AgCdUCl6 (P-1); r2SCAN+rVV10; formation energy per atom -1.61 eV atom⁻¹
VNaN₂ (P4/nmm, No. 129); r2SCAN; theoretical density 3.35 g cm⁻³; E_coh 4.74 eV atom⁻¹
defect chalcopyrite Ga₂ZnTe₄; PBEsol; G_H 21.56 GPa; Hill Young's modulus E_H 53.62 GPa; elastic modulus C11 52.62 GPa; elastic modulus C12 24.05 GPa; elastic modulus C13 26.28 GPa; elastic modulus C33 55.09 GPa
tetragonal BiOI (P4/nmm, No. 129); HSE06+D3; calculated direct band gap 2.60 eV; theoretical density 8.39 g cm⁻³; vs lab value: smallest direct gap = 1.94 eV (298 K, optical absorption), density = 7.92 g/cm³
Pd₂GdSi (Pnma, No. 62); PBE; shear elastic modulus 44.8 GPa; Young's modulus 120 GPa
Nb₂BiSe₄ (R3̄m, No. 166); r2SCAN; formation energy per atom -0.85 eV atom⁻¹
calcium in a 250 nm film of Ga₂₁In₁₅N₃₆ with a doping density of 3×10^16 cm^-3; VASP (PBE+U); defect energy level relative to the valence band maximum 0.4558 eV; open-circuit voltage 1.49 V; log10 of the current density in the dark -26.2 A/cm²
C15 Rh₂Sr; PBEsol (remark: without LO-TO splitting); ω_max(Γ) 225 cm⁻¹
MoB (P6̄m2, No. 187); r2SCAN; cell volume per atom 11.3 Å^3/atom; vs lab value: MoB (I41/amd): volume = 10.23 Å³/atom (diffraction)
Fe₂As (100) surface (P4/nmm, No. 129), film 7.1 angstroms in thickness; PBEsol; calculated band-gap energy 0.00 eV; vs lab value: bulk Fe2As (P4/nmm): band gap = 0 eV (metallic, no gap)
MgGeO₃ (R3̄c, No. 167); mBJ; electron effective mass m* 0.44 m_e
In₂BaGe₂ (Pnma, No. 62); r2SCAN; net magnetic moment μ 0.00 Bohr magnetons per atom
normal spinel Al₂MgO₄, biaxial ε_∥ = -3%, (001) plane; PBEsol; theoretical density 3.650 g cm⁻³; average nearest-neighbor distance ⟨d_NN⟩ 1.897 Å; distance from oxygen to the closest atom in its first coordination shell 1.892 Å; maximum first-shell bond length around oxygen 1.944 Å; ε_zz (z normal to the (001) plane) 3.350 %; vs lab value: unstrained Al2MgO4 (spinel, Fd-3m): density = 3.6 g/cm³ (296 K)
GeSb₂Se₄, nanosheet, 2L, θ = 180°, Se atop Ge; LDA; calculated band-gap energy 0.00 eV
PbAgF₆ (P1̄, No. 2); r2SCAN+rVV10; cell volume per atom 14.6 Å^3/atom
BeTe (F4̄3m, No. 216); r2SCAN, averaged at 300 K; average hole effective mass 0.41 m_e